Calculated properties

LaYPdSe3 (P21/m)
functional: r2SCAN meta-GGA
electrons per atom (filled shells, Se 4p): 4.6
band centre from the valence band top (filled shells, Se 4p): -3.33 eV

Al4B6O15 (R3), Ho on Al's site, site 9b at 0.02 0.77 0.06, in the growth that favours it most
functional: r2SCAN with HSE06 band edges
formation energy with Fermi level at valence band top (charge +1): 1.64 eV
formation energy with Fermi level at valence band top (charge 0): 2.87 eV
formation energy with Fermi level at valence band top (charge -1): 10.02 eV
formation energy with Fermi level at valence band top (charge -2): 15.95 eV
formation energy with Fermi level at valence band top (charge -3): 23.53 eV
formation energy with Fermi level at valence band top (charge -4): 30.68 eV

K2CaTiO4 (Pmn21)
functional: r2SCAN meta-GGA
nearest neighbours (Ti–O): 1.80 Å
nearest neighbours (Ca–O): 2.19 Å
nearest neighbours (K–O): 2.55 Å

ordered CdTe0.2Se0.8 (P3m1)
functional: r2SCAN+rVV10 shifted to the HSE06 gap
refractive index at 589 nm (across c): 2.70
refractive index at 589 nm (along c): 2.75

InAlPSb (P3m1), neutral Al interstitial, 36-atom cell, from the pure elements
functional: r2SCAN+SOC
remark: doubtful: it includes the strain energy of another functional's geometry
formation energy: 2.10 eV

CsAgSn2O3 (C2)
functional: DFT (PBEsol)
theoretical smallest direct gap: 1.405 eV

WRu2Zn (110) surface (P4/mmm), 8.6 Å film
functional: DFT (PBEsol)
work function: 5.00 eV

MnNi2PtN (P4/mmm)
functional: r2SCAN meta-GGA
states at Fermi level with spin-orbit coupling: 0.71 per eV per atom
cohesive energy with spin-orbit coupling: 4.76 eV/atom

ZrTa8Nb2 (C2/m)
functional: r2SCAN meta-GGA
elastic constant (C46): -0.7 GPa

NaMg2V3O10 (P-1)
functional: r2SCAN meta-GGA
energy above hull: 0.0 meV/atom
cohesive energy: 5.63 eV/atom
density: 3.18 g/cm³

wollastonite-2M (calcium metasilicate), calcium-site vacancy (V_Ca), site 4e at 0.03 0.12 0.25
functional: r2SCAN with HSE06 band edges
zero phonon line (electron capture at charge -1): 4.19 eV
relaxation energy (electron capture at charge -1): 1.38 eV
mean phonon energy (electron capture at charge -1): 84 meV
lower bound on the Huang Rhys factor (electron capture at charge -1): 16.4
classical barrier to nonradiative capture (electron capture at charge -1): 1.43 eV
emission peak if radiative (electron capture at charge -1): 2.81 eV

amorphous germanium-tellurium-sulfur (35 at.% Ge, 30 at.% Te and 35 at.% S)
functional: r2SCAN+rVV10
remark: a learned potential made the glass
mean Born charge (Ge): 2.33 e
mean Born charge (S): -1.77 e
mean Born charge (Te): -0.63 e

boron sulfide (B2S3) (Cmc21), +0.5% uniaxial strain along [100]
functional: DFT (PBEsol)
lowest optical phonon at the zone centre (negative if imaginary): 154.1 cm⁻¹
mean electronic relative permittivity: 7.525
long-wavelength refractive index (mean over directions): 2.743

RuTa3 (P21/m)
functional: r2SCAN meta-GGA
mean distance from the Ta site to its 12 nearest neighbours: 2.940 Å

Sc3Cu2In4 (C2/m)
functional: r2SCAN meta-GGA
net magnetic moment: 0.15 μB/atom

NiGeO3 (0001) surface (R-3), 4.5 Å film
functional: HSE06 hybrid DFT
mean distance to the nearest neighbour: 1.875 Å
distance between the film's outermost nuclei: 3.126 Å
shortest distance between two atoms: 1.873 Å

Pm-3m ZrIr3(110) on Fm-3m Li3Sb(110)
functional: r2SCAN+rVV10
remark: this method failed a lab check: work of separation
work of separation: 2.61 J/m²

Fe3Co4 (R-3m)
functional: r2SCAN meta-GGA
elastic constant (C11): 381 GPa
elastic constant (C12): 123 GPa
elastic constant (C13): 98.0 GPa
elastic constant (C33): 403 GPa
elastic constant (C44): 104 GPa
elastic constant (C14): 33.8 GPa

Ag2Mg3F8 (C2/m)
functional: r2SCAN meta-GGA
electron Frohlich coupling: 3.71
electron polaron binding: 183 meV
electron polaron mass: 1.4 m_e
mean longitudinal polar phonon: 47 meV

K2PrCl5 (Pnma)
functional: r2SCAN+rVV10
density: 3.03 g/cm³
energy above competing phases: -35 meV/atom

NbNiPt5 (P4/mmm)
functional: r2SCAN meta-GGA
resistivity times mean free path along worst axis: 12.3 ×10⁻¹⁶ Ω m²
spin polarisation of current: -24 %

Mg2GaPN4 (Pmn21), nitrogen-site vacancy (V_N), site 4b at 0.22 0.81 0.09
functional: DD-RSH-CAM
remark: further charges may be stable
transition level above valence band (+3/+2): 1.17 eV
transition level below conduction band (+3/+2): 3.74 eV
transition level above valence band (+2/+1): 1.26 eV
transition level below conduction band (+2/+1): 3.65 eV
transition level above valence band (+1/0): 3.00 eV
transition level below conduction band (+1/0): 1.91 eV

Ba4PbTeBr2 (P2/m)
functional: HSE06 hybrid DFT
theoretical band gap: 0.00 eV

elpasolite Rb2NaFeF6
functional: r2SCAN+U
isochoric specific heat at 298 K: 0.609 J/(g K)

CaCrO4 (Cmcm)
functional: r2SCAN meta-GGA
bulk modulus: 63 GPa
observed: CaCrO4 (I41/amd): bulk modulus 103.7 GPa (powder, energy-dispersive X-ray diffraction in a diamond anvil cell)

γ-indium monoselenide (R3m)
functional: r2SCAN+rVV10
mean electron effective mass: 0.12 m_e
observed: electron mass 0.081 m_e (layered, along c, cyclotron resonance)

C12H14Cl8N2Sb2 (P-1)
functional: r2SCAN+rVV10
mean Bader basin volume (N): 10.7 Å³
mean Bader basin volume (H): 6.1 Å³
mean Bader basin volume (Sb): 20.5 Å³
mean Bader basin volume (C): 10.6 Å³
mean Bader basin volume (Cl): 32.6 Å³

Sc3YAl2N6 (P-3m1)
functional: PET-OMAD-S (machine-learned potential)
elastic constant C44: 125.8 GPa
Poisson's ratio (Hill average): 0.241
longitudinal speed of sound in a polycrystal: 8.929 km/s
transverse speed of sound in a polycrystal: 5.216 km/s
elastic Debye temperature: 781.5 K

La2CuAl (Imm2)
functional: r2SCAN meta-GGA
plasma frequency: 3.95 eV
rms Fermi velocity: 4.29 ×10⁵ m/s
resistivity times mean free path: 14.8 ×10⁻¹⁶ Ω m²
lowest plasma frequency: 3.51 eV
highest plasma frequency: 4.45 eV
resistivity times mean free path along best axis: 12.2 ×10⁻¹⁶ Ω m²

W6Fe7 mu phase (01-12) surface, terminated by a half-occupied layer of Fe over W, Fe and W2Fe2
functional: r2SCAN meta-GGA
outer atoms move out from slab middle (Fe): -0.05 Å

trigonal magnesium antimonide, +0.5% uniaxial strain along [0001]
functional: PBE0
theoretical band gap: 1.20 eV
observed: unstrained Mg3Sb2 (α, P-3m1): band gap 0.82 eV (298 K)

YRuIr (Imma)
functional: r2SCAN+SOC
theoretical band gap: 0.00 eV